compound  symmetry  functional  remark  formation energy per atom [eV per atom]  measured
RuTh<sub>2</sub>C<sub>2</sub>  No. 139  r²SCAN  -  -0.35  -
Cd<sub>2</sub>LaTlSe<sub>4</sub>  No. 164  r²SCAN  -  -1.17  -
Al<sub>2</sub>GaBN<sub>4</sub>  No. 121  PET-MAD-S 1.6 (machine-learned potential)  -  -1.16  -
Ga<sub>2</sub>BaO<sub>3</sub>S  No. 44  r²SCAN  -  -2.19  -
GaTaSc  No. 129  GGA-PBE  -  -0.38  -
ordered ScTa<sub>0.5</sub>Nb<sub>0.5</sub>O<sub>4</sub>  No. 71  GGA-PBE  doubtful: it includes the strain energy of another functional's geometry  -3.11  -
Sn<sub>4</sub>In  No. 191  r²SCAN  -  0.10  -
WCd<sub>2</sub>MgO<sub>6</sub>  No. 146  HSEsol  -  -1.93  -
B2 AlCo  -  GGA-PBE  -  -0.59  formation enthalpy -108 kJ/mol (by calorimetry, though another measurement gave -0.694 eV)
Sn<sub>2</sub>Hf<sub>5</sub>Se<sub>12</sub>  No. 12  r2SCAN+rVV10  -  -1.26  -
PbSiF6  R-3m  r²SCAN  -  -3.15  -
Al<sub>4</sub>Ga<sub>5</sub>Rb<sub>3</sub>  No. 119  r²SCAN  -  -0.15  -
Al<sub>3</sub>CoLi<sub>2</sub>  No. 164  r²SCAN  -  -0.23  -
RbTlCl2  Fd-3m  r²SCAN  -  -1.70  -
In<sub>2</sub>MgPo<sub>4</sub>  No. 82  r2SCAN+rVV10  -  -0.41  -
MnLiSbO<sub>4</sub>  No. 129  r2SCAN+U  -  -1.84  -
NaAs<sub>3</sub>  No. 166  GGA-PBEsol  -  0.37  -
CaTiN2  P63/mmc  r2SCAN+rVV10  -  -1.66  -
RhTa<sub>3</sub>H  No. 131  r2SCAN+rVV10  -  -0.27  -
WZrSi  No. 156  PET-OMat-S (machine-learned potential)  -  0.03  -
Bi<sub>2</sub>Ir  No. 162  r²SCAN  -  0.04  -
Th<sub>3</sub>Si<sub>3</sub>Br<sub>2</sub>  No. 12  r2SCAN+rVV10  -  -1.07  -
Al<sub>5</sub>PtTa<sub>2</sub>  No. 123  r²SCAN  -  -0.32  -
AgCrF4  P21/c  r2SCAN+U  -  -2.43  -
Eu(OH)Cl  P3m1  GGA-PBE  -  -2.06  -
Al<sub>2</sub>MgTe<sub>4</sub>  No. 121  HSEsol  -  -0.68  -
Ru<sub>2</sub>HfN<sub>3</sub>  No. 164  MACE-MPA-0 (machine-learned potential)  doubtful: it relaxed to a cell whose proportions differ from the given one's by over 8%  -0.22  -
SnPBr  No. 156  r2SCAN+rVV10  -  -0.29  -
MnBeO<sub>2</sub>  No. 122  PBE+U  -  -2.44  -
Na<sub>3</sub>ThP<sub>3</sub>O<sub>11</sub>  No. 2  r²SCAN  -  -2.77  -
ordered Sc<sub>0.5</sub>In<sub>0.5</sub>N  No. 160  GGA-PBEsol  -  -0.88  -
Cs₂ZnSiTe₄  I4̄2m, tetragonal  r2SCAN+rVV10  -  -0.76  -